{"formula": "rhombohedral AgFe(CO3)2", "sg": "R-3, no. 148", "case": "at T = 600 K", "xc": "r²SCAN+U", "lattice thermal conductivity [W/(m K)]": 1.8, "isotopically pure lattice thermal conductivity [W/(m K)]": 1.8, "lattice thermal conductivity in 100 nm grains [W/(m K)]": 1.6, "lattice thermal diffusivity [mm²/s]": 0.56, "isochoric heat capacity [MJ/(m³ K)]": 3.18, "heat capacity weighted anharmonic linewidth percent of frequency": 5.4}
{"formula": "orthorhombic BaLu2Te4", "sg": "Pnma, no. 62", "case": "at T = 300 K", "xc": "r²SCAN+rVV10", "lattice thermal conductivity (a) [W/(m K)]": 1.3, "lattice thermal conductivity (b) [W/(m K)]": 2.6, "lattice thermal conductivity (c) [W/(m K)]": 1.5}
{"formula": "Sn5Se7", "sg": "C2/m", "case": "at 300 K", "xc": "r²SCAN+rVV10", "lattice thermal conductivity [W/(m K)]": 0.97, "isotopically pure lattice thermal conductivity [W/(m K)]": 0.98, "lattice thermal conductivity in 100 nm grains [W/(m K)]": 0.84, "lattice thermal diffusivity [mm²/s]": 0.64, "isochoric heat capacity [MJ/(m³ K)]": 1.51, "heat capacity weighted anharmonic linewidth percent of frequency": 3.7}
{"formula": "cubic LiAlSi", "sg": "F-43m, no. 216", "case": "at T = 600 K", "xc": "DFT (r2SCAN)", "lattice thermal conductivity [W/(m K)]": 9.3, "isotopically pure lattice thermal conductivity [W/(m K)]": 9.4, "lattice thermal conductivity in 100 nm grains [W/(m K)]": 6.8, "lattice thermal diffusivity [mm²/s]": 4.1, "isochoric heat capacity [MJ/(m³ K)]": 2.29, "heat capacity weighted anharmonic linewidth percent of frequency": 1.8}
{"formula": "tetragonal MgF2", "sg": "I4_1/amd, no. 141", "case": "at T = 300 K", "observed": "MgF2 (P42/mnm): thermal conductivity 14.6 W/(m K) (polycrystal, Irtran 1)", "xc": "DFT (r2SCAN)", "lattice thermal conductivity [W/(m K)]": 16, "isotopically pure lattice thermal conductivity [W/(m K)]": 16, "lattice thermal conductivity in 100 nm grains [W/(m K)]": 12, "lattice thermal diffusivity [mm²/s]": 5.6, "isochoric heat capacity [MJ/(m³ K)]": 2.79, "heat capacity weighted anharmonic linewidth percent of frequency": 1.6}
{"formula": "monoclinic MnP2S6", "sg": "C2, no. 5", "case": "at T = 600 K", "xc": "r²SCAN+rVV10", "lattice thermal conductivity (a) [W/(m K)]": 6.7, "lattice thermal conductivity (b) [W/(m K)]": 6.4, "lattice thermal conductivity (c) [W/(m K)]": 1.6}
{"formula": "EuIr2P2", "sg": "P3221", "case": "at 300 K", "xc": "DFT (r2SCAN)", "lattice thermal conductivity [W/(m K)]": 5.5, "isotopically pure lattice thermal conductivity [W/(m K)]": 5.6, "lattice thermal conductivity in 100 nm grains [W/(m K)]": 3.3, "lattice thermal diffusivity [mm²/s]": 2.7, "isochoric heat capacity [MJ/(m³ K)]": 2.03, "heat capacity weighted anharmonic linewidth percent of frequency": 0.59}
{"formula": "monoclinic ordered Hf0.5Ti0.5S2", "sg": "C2/m, no. 12", "case": "at T = 300 K", "xc": "r²SCAN+rVV10", "lattice thermal conductivity [W/(m K)]": 3.6, "isotopically pure lattice thermal conductivity [W/(m K)]": 3.6, "lattice thermal conductivity in 100 nm grains [W/(m K)]": 2.5, "lattice thermal diffusivity [mm²/s]": 2.0, "isochoric heat capacity [MJ/(m³ K)]": 1.78, "heat capacity weighted anharmonic linewidth percent of frequency": 7.2}
{"formula": "rhombohedral BiMg2ScO6", "sg": "R3, no. 146", "case": "at T = 300 K", "xc": "DFT (r2SCAN)", "lattice thermal conductivity [W/(m K)]": 9.4, "isotopically pure lattice thermal conductivity [W/(m K)]": 9.5, "lattice thermal conductivity in 100 nm grains [W/(m K)]": 4.9, "lattice thermal diffusivity [mm²/s]": 3.4, "isochoric heat capacity [MJ/(m³ K)]": 2.75, "heat capacity weighted anharmonic linewidth percent of frequency": 1.3}
{"formula": "Sc2S3", "sg": "Pnma", "case": "at 600 K", "xc": "DFT (r2SCAN)", "lattice thermal conductivity [W/(m K)]": 1.4, "isotopically pure lattice thermal conductivity [W/(m K)]": 1.4, "lattice thermal conductivity in 100 nm grains [W/(m K)]": 1.3, "lattice thermal diffusivity [mm²/s]": 0.71, "isochoric heat capacity [MJ/(m³ K)]": 2.03, "heat capacity weighted anharmonic linewidth percent of frequency": 7.4}
{"formula": "orthorhombic CaNi2O3(O2)", "sg": "Pmmn, no. 59", "case": "at T = 300 K", "xc": "r²SCAN+U", "lattice thermal conductivity [W/(m K)]": 10, "isotopically pure lattice thermal conductivity [W/(m K)]": 10, "lattice thermal conductivity in 100 nm grains [W/(m K)]": 5.9, "lattice thermal diffusivity [mm²/s]": 4.1, "isochoric heat capacity [MJ/(m³ K)]": 2.44, "heat capacity weighted anharmonic linewidth percent of frequency": 1.9}
{"formula": "trigonal BiSiTe3", "sg": "P-31m, no. 162", "case": "at T = 300 K", "observed": "BiSiTe3 (R-3): thermal conductivity 1.01 W/(m K) (polycrystal, 310 K, less the electrons' part)", "xc": "r²SCAN+rVV10", "lattice thermal conductivity [W/(m K)]": 2.3, "isotopically pure lattice thermal conductivity [W/(m K)]": 2.3, "lattice thermal conductivity in 100 nm grains [W/(m K)]": 1.4, "lattice thermal diffusivity [mm²/s]": 2.0, "isochoric heat capacity [MJ/(m³ K)]": 1.16, "heat capacity weighted anharmonic linewidth percent of frequency": 1.3}
{"formula": "monoclinic SrFe3(P2O7)2", "sg": "P2_1/c, no. 14", "case": "at T = 300 K", "xc": "r²SCAN+U", "lattice thermal conductivity (a) [W/(m K)]": 3.1, "lattice thermal conductivity (b) [W/(m K)]": 2.6, "lattice thermal conductivity (c) [W/(m K)]": 3.1}
{"formula": "cubic NbPtGa", "sg": "F-43m, no. 216", "case": "at T = 600 K", "xc": "DFT (r2SCAN)", "lattice thermal conductivity [W/(m K)]": 12, "isotopically pure lattice thermal conductivity [W/(m K)]": 13, "lattice thermal conductivity in 100 nm grains [W/(m K)]": 7.8, "lattice thermal diffusivity [mm²/s]": 5.6, "isochoric heat capacity [MJ/(m³ K)]": 2.23, "heat capacity weighted anharmonic linewidth percent of frequency": 0.66}
{"formula": "dolomite-type BaTi(BO3)2", "case": "at T = 300 K", "xc": "DFT (r2SCAN)", "lattice thermal conductivity [W/(m K)]": 2.6, "isotopically pure lattice thermal conductivity [W/(m K)]": 2.7, "lattice thermal conductivity in 100 nm grains [W/(m K)]": 2.4, "lattice thermal diffusivity [mm²/s]": 1.2, "isochoric heat capacity [MJ/(m³ K)]": 2.23, "heat capacity weighted anharmonic linewidth percent of frequency": 5.1}